CuGe2Te3 in Imm2, no. 44
functional: HSE06
formation energy: -0.03 eV/atom

Cu2Zn0.875Mg0.125SiS4 in Pmn21, random alloy
functional: r²SCAN
formation energy: -0.70 eV/atom

SnSe (tin selenide) in Imm2, no. 44
functional: GAM
remark: doubtful: it includes the strain energy of another functional's geometry
formation energy: -0.26 eV/atom
experiment: SnSe (Pnma): formation enthalpy -88.7 kJ/mol (298.15 K)

Ba-Sr-Zn-Sn compound BaSrZn2Sn2 in P-3m1, no. 164
functional: r²SCAN
formation energy: -0.63 eV/atom

Sc3B4C in C2/m, no. 12
functional: r²SCAN
formation energy: -0.79 eV/atom

thortveitite-type Tm2Si2O7
functional: r²SCAN+rVV10
formation energy: -3.60 eV/atom

Ta-Pd-Ag-Hg compound Ta2Pd4AgHg2 in C2/m, no. 12
functional: PBEsol
formation energy: -0.13 eV/atom

CaO3 (calcium oxide) in Aea2, no. 41
functional: LDA
formation energy: -1.79 eV/atom

kesterite-type Li2CuPS4
functional: LDA
formation energy: -0.86 eV/atom

Rb2TeBr3Cl3 in Cm, no. 8
functional: MACE-MPA-0 (machine-learned potential)
formation energy: -1.32 eV/atom

Ti-Cu compound Ti2Cu3 in Cmcm, no. 63
functional: MACE-MPA-0 (machine-learned potential)
formation energy: -0.07 eV/atom
experiment: Ti2Cu3 (P4/nmm): formation enthalpy -46.8 kJ/mol, or -0.09701 eV/atom (calorimetry)

YNi2Sb2 (yttrium nickel antimonide) in P4/nmm, no. 129
functional: r²SCAN
formation energy: -0.60 eV/atom

Ba8La15TiO32 in C2/m
functional: HSE06
formation energy: -3.22 eV/atom

Ba2Pt6Si (barium platinum silicide) in C2/m, no. 12
functional: optB88-vdW
remark: doubtful: it includes the strain energy of another functional's geometry
formation energy: -0.53 eV/atom

MnP-type IrSi
functional: PET-OMat (a learned potential that was trained on PBE), at its own relaxed structure and not DFT's
formation energy: -0.69 eV/atom
experiment: formation enthalpy -128 kJ/mol, or -0.661 eV/atom (298 K)

La4Ir7Ge6 (lanthanum iridium germanide) in Im-3m, no. 229
functional: r²SCAN
formation energy: -0.81 eV/atom

Ba4Pd4TeSe3 in Imm2
functional: r²SCAN
formation energy: -1.41 eV/atom

CdSnSbAs in Cc, no. 9
functional: HSE06+D3
formation energy: -0.06 eV/atom

VGaF3 (vanadium gallium fluoride) in Pm-3m, no. 221
functional: r²SCAN+rVV10
formation energy: -2.43 eV/atom

Co8RuS8 in Fm-3m
functional: r²SCAN
formation energy: -0.47 eV/atom

Ba3Nb2ZrO9 (barium niobium zirconium oxide) in P-3m1, no. 164
functional: PBEsol
formation energy: -3.14 eV/atom

Pb2Ti5O12 in P21/m
functional: r²SCAN+U+rVV10
formation energy: -2.80 eV/atom

La5AgTe8 in I-4
functional: r²SCAN+rVV10
formation energy: -1.66 eV/atom

Rb2Sn2BiSb (rubidium tin bismuth antimonide) in P3m1, no. 156
functional: r²SCAN+rVV10
formation energy: -0.39 eV/atom